Task: estimate the r2SCAN+rVV10 result for Rb2CeTe3 (C2/m).
Answer: formation energy -1.39 eV/atom

Q: What does DFT-r2SCAN give for TiBe2 (Fd-3m)?
A: The net magnetic moment is 0.42 μB/atom.

Q: What does DFT-r2SCAN give for celsian (BaAl2Si2O8)?
A: The isochoric specific heat at 298 K is 0.560 J/(g K).

Q: What does DFT-PBEsol give for Li6AsBi (P-6m2) (remark: doubtful: the gap is so narrow that the bands may be inverted)?
A: The hole mass (harmonic mean over directions) is 0.281 m_e.

Task: estimate the r2SCAN+rVV10 result for RbGaZrCl6 (P-31c).
Answer: electrons per atom (filled shells, Cl 3p) 5.4 and band centre from the valence band top (filled shells, Cl 3p) -2.45 eV

Q: What does DFT-r2SCAN give for CaPt3P (P4/nmm)?
A: The states at the Fermi level is 0.46 per eV per atom.

Q: What does Stillinger-Weber (force field) give for Cd2Hg2ZnSe5 (Cm) (-0.75% biaxial strain in the (001) plane)?
A: The lowest optical phonon at the zone centre (negative if imaginary) is 52.75 cm⁻¹.

Q: What does DFT-r2SCAN give for NaMgAlH6 (P4_2nm)?
A: The mean Bader charge (Na) is 0.84 e, the mean Bader charge (Mg) is 1.68 e, the mean Bader charge (Al) is 2.37 e and the mean Bader charge (H) is -0.81 e.

Q: What does DFT-r2SCAN give for RuN4 (P-1)?
A: The lattice constant a is 3.163 Å, the lattice constant b is 3.810 Å, the lattice constant c is 3.875 Å, the density is 6.186 g/cm³ and the mean distance to the nearest neighbour is 1.478 Å.

Q: What does r2SCAN+rVV10 give for C12H10Cl2N2O4Pd (P-1)?
A: The bulk over shear modulus is 1.99, the longitudinal sound speed is 3.87 km/s, the transverse sound speed is 2.12 km/s, the mean sound speed is 2.37 km/s, the Debye temperature is 321 K and the minimum lattice thermal conductivity is 0.94 W/(m K).

Task: estimate the DFT-r2SCAN result for Y2Pd5Ga (I4mm).
Answer: bulk modulus 103 GPa

Task: estimate the OFR2 result for half-Heusler HfPtSn.
Answer: lattice constant a 6.311 Å
Experiment gives HfPtSn (F-43m) a = 6.31 Å (diffraction).